DFT results

HSE06@PBE run on wurtzite GeC in P63mc, -0.75% biaxial strain in the (0001) plane finished: computed minimum direct energy gap = 4.210 eV
DFT (LDA) run on InGdS2 in R-3m finished: net magnetic moment μ = 1.75 μB/atom
r2SCAN shifted to the HSE06 gap run on InCu2AgF8 in I-4 finished: refractive index at 589 nm (E ⊥ c) = 1.86, c-axis refractive index at 589 nm = 1.70
r2SCAN+D3(BJ) run on bismuthinite (Bi2S3) in Pnma, -0.8% uniaxial strain along [001] finished: lowest optical phonon frequency at Γ (imaginary shown as negative) = 18.50 1/cm
hybrid DFT (HSE06) run on Ni5Mg, thin (010)-oriented layer, about 11 Å thick, with Pd for the outermost Ni finished: net magnetic moment μ = 0.39 μB/atom
DFT (r2SCAN) run on Ta5Na2N8 in P2/c finished: cell volume per atom = 11.7 A^3/atom
DFT (r2SCAN) run on Ru3Sc3Ge2As in P-62m finished: imaginary part of the interband dielectric function at 0.5 eV = 7.8, imaginary part of the interband dielectric function at 0.75 eV = 7.3, imaginary part of the interband dielectric function at 1 eV = 14, imaginary part of the interband dielectric function at 1.25 eV = 18, imaginary part of the interband dielectric function at 1.5 eV = 20, imaginary part of the interband dielectric function at 2 eV = 19
DFT (r2SCAN) run on MnBiS2Br in C2/m, at 300 K finished: upper cut-off frequency enclosing 50% of the integrated spectral thermal conductivity κ(ω) = 32 1/cm, upper cut-off frequency enclosing 90% of the integrated spectral thermal conductivity κ(ω) = 124 1/cm
DFT (r2SCAN) run on GaSc2Ge2 in P4/mbm finished: plasma frequency = 3.86 eV, rms electron group velocity at EF = 4.82 ×10⁵ m/s, ρλ = 16.8 ×10⁻¹⁶ Ω m², minimum plasma frequency = 3.61 eV, maximum Drude plasma frequency = 3.98 eV, best-axis ρλ = 16.2 ×10⁻¹⁶ Ω m²
r2SCAN+rVV10 run on HgHI in C2 finished: computed minimum direct band gap = 2.30 eV, computed band gap with SOC = 2.00 eV
r2SCAN+U+rVV10 run on RbPbMn2Cl8 in P-3 finished: Mn–Cl nearest-neighbor distance = 2.28 angstrom, Pb–Cl nearest-neighbor distance = 2.74 angstrom, Rb–Cl nearest-neighbor distance = 3.69 angstrom
DFT (r2SCAN) run on PtPd5 in P-6m2 finished: formation energy per atom = 0.03 eV per atom
r2SCAN+U run on V3KF9 in Amm2 finished: formation energy per atom = -3.16 eV per atom
r2SCAN+rVV10 run on BiAuCaSr (110) surface in F-43m, top layer BiAuCaSr, then BiAuCaSr finished: perpendicular relaxation of the outermost strontium atoms away from the slab's central plane = 0.11 angstrom, perpendicular relaxation of the outermost calcium atoms away from the slab's central plane = -0.18 angstrom, perpendicular relaxation of the outermost gold atoms away from the slab's central plane = -0.29 angstrom, perpendicular relaxation of the outermost bismuth atoms away from the slab's central plane = 0.17 angstrom
DFT (r2SCAN) run on amorphous Sc2O3, substitutional Ti impurity at the Sc site (Ti(Sc)), mean over sites (remark: the same calculation in HSE06 failed its lab check; a learned potential made the glass) finished: trap level Et − Ev (+1/0) = 3.16 eV, trap level Et − Ev (0/−1) = 4.01 eV
DFT (r2SCAN) run on ScAlO3 perovskite in Pnma finished: linear thermal expansion coefficient αa at 300 K = 5.6 10⁻⁶/K, linear thermal expansion coefficient αb at 300 K = 7.0 10⁻⁶/K, lattice thermal expansion coefficient (1/c)(dc/dT) at 300 K = 9.0 10⁻⁶/K; vs experimental value: linear thermal expansion coefficient = 9 10⁻⁶/K (283 to 1373 K, high-temperature X-ray powder diffraction)
r2SCAN+rVV10 run on amorphous HZO (Hf:Zr = 83:17) (remark: a learned potential made the glass) finished: density ρ = 8.78 g/cm3
hybrid DFT (HSE06) run on VSnAgO5 in C2/c finished: ε∞ = 4.03, index of refraction = 2.01, n_max − n_min = 0.103, sub-gap reflectivity R = 0.112, electronic contribution to the polarizability = 13.0 Å³ per formula unit
r2SCAN+rVV10 with HSE06 band edges run on film of Rb2SnCl6(111) (Fm-3m) on PbS(111) (Fm-3m) finished: valence-band offset (Rb2SnCl6 minus PbS) = -3.64 eV
r2SCAN+rVV10 run on film of CoGe2(201) (Cmce) on LaAlO3(10-14) (R-3c) finished: minimum distance across the interface d_min = 1.94 angstrom, interfacial dipole energy = 0.87 eV
DFT (r2SCAN) run on KICl in Cm finished: lowest optical phonon frequency at Γ (imaginary shown as negative) = 11.15 1/cm, mean electronic dielectric constant ε∞ = 2.947, mean long-wavelength refractive index = 1.717
DFT (PBEsol) run on Na2RbAs in Fm-3m finished: computed minimum direct energy gap = 0.448 eV
r2SCAN and r2SCAN+rVV10 run on Cd5TeS4 in I-4m2 finished: ωLO,max = 287 1/cm
DFT (r2SCAN) run on SnTi3N2 in P63/mmc finished: formation energy per atom = -1.41 eV per atom